DFT results

Zn2HgSeTe2 in No. 119 was studied in PET-OMAD-S (machine-learned potential), where its incompressibility equals 50 GPa.
Within GGA-PBE, TaOsGe in No. 216 is found to have a formation enthalpy of -0.09 eV/atom.
Within r²SCAN, γ′-Cu3Al (wavelength: 1240, thickness: 10) is found to have a minimum ħω_p over polarizations of 7.58 eV.
In experiments on unstrained La2O2S (P-3m1), the density is 5730 kg/m³. In experiments on unstrained La2O2S (P-3m1), a = 4.049, c = 6.939 Å (diffraction). Within r²SCAN, hexagonal lanthanum oxysulfide in No. 164 (+2.4% biaxial strain in the (0001) plane) is found to have a lattice parameter a of 4.152 Å, a cell length c of 6.813 Å, a ρ of 5.582 g/cm^3, an average nearest-neighbor distance of 2.504 Å, a shortest La–X distance (X in the first shell) of 2.363 Å and a longest La bond length in the first coordination shell of 2.476 Å.
Cs2Te3 in No. 36 (+2.25% shear strain between [100] and [010]) was studied in PBE+D3(BJ), where its mh* (harmonic average over directions) equals 1.042 m₀.
KMn2Zn2As3 in Pmmm was studied in r²SCAN, where its magnetization M equals 0.00 μ_B/atom.
Within LDA, an ultrathin sheet of GST124 in No. 160 (1 layer) is found to have an energy of cleavage of 0.33 J m-2.
Within GGA-PBE, CeSc2In in No. 123 is found to have a formation enthalpy of -0.21 eV/atom.
CsRaCl3 in No. 62 was studied in r2SCAN+rVV10, where its magnetization M equals 0.00 μ_B/atom.
Within HSE, CsKHgTe2 in No. 119 is found to have a calculated minimum vertical gap between the valence and conduction bands of 0.59 eV.
In the lab, BiTeI (P3m1) shows an optical gap of 0.45 eV (295 K, indirect edge, includes participating phonon energy, absorption edge). bismuth telluroiodide in No. 156 was studied in HSE, where its calculated electronic band gap equals 1.72 eV.
Within PBE+D3, ordered AgAl0.5Ga0.5Te2 in No. 82 is found to have an electron effective mass of 0.09 m₀.
Within GGA-PBEsol, CdZn2Se3 in No. 119 is found to have an incompressibility of 60 GPa.
silver tricyanomethanide in No. 2 was studied in r2SCAN+D4, where its energy relative to competing phases equals 519 meV/atom.
Within r²SCAN, Hf3Rh4 in No. 148 is found to have a ρ of 13.51 g/cm^3, an energy relative to competing phases of 11 meV/atom, a cohesive energy (E_coh) of 6.77 eV/atom and a DOS at the Fermi level of 0.59 per eV per atom.
Within r²SCAN, LiNiF4 in No. 14 (remark: the magnetic order is undecided) is found to have a highest magnetic moment on any atom of 0.89 Bohr magnetons, a magnetization of 0.19 T and a lowest energy among non-FM spin configurations, referenced to FM of 0.0 meV per magnetic atom.
NaLaBiSb in P4/nmm was studied in r2SCAN+rVV10, where its formation enthalpy equals -0.90 eV/atom.
Within r²SCAN, lutetium oxychloride in No. 129 is found to have an electronic contribution to the dielectric constant of 3.79, a min. optical phonon freq. (Γ point) of 77 cm^-1, a highest Γ-point phonon frequency including LO–TO splitting of 608 cm^-1 and a minimum eigenvalue of the static dielectric tensor of 6.78.
Within LDA, zinc-blende cadmium sulphide (remark: doubtful: it includes the strain energy of another functional's geometry) is found to have a relative energy vs. the wurtzite polymorph of 0.93 meV/atom.
Within r²SCAN, CsPd3PbSe2 in No. 166 is found to have a spin polarization P of the electric current (P < 0 for minority spin) of 39 %, a smallest unscreened plasma frequency for any polarisation direction of 0.35 eV, a largest principal value of the plasma frequency tensor of 1.77 eV, a ρλ product of 88.5 10⁻¹⁶ Ω m², a ρ0λ along the optimal transport axis of 60.9 10⁻¹⁶ Ω m² and a product of bulk resistivity and mean free path along the least favourable axis of 954.1 10⁻¹⁶ Ω m².
W2IrN in No. 187 was studied in r²SCAN, where its calculated electronic band gap equals 0.00 eV.
Within GGA-PBE, KZnBi in No. 194 is found to have a formation enthalpy of -0.30 eV/atom.
TlScTe2 in I4/mcm was studied in r2SCAN+rVV10 (remark: without LO-TO splitting), where its highest-frequency Γ mode without LO–TO splitting equals 278 cm^-1.
Cu2CoSnS4 in I-42m was studied in a test of r2SCAN's magnetic order (no splitting calculated), where its mean altermagnetic spin-splitting energy calculated with the HSE06 hybrid functional equals 0.000 eV.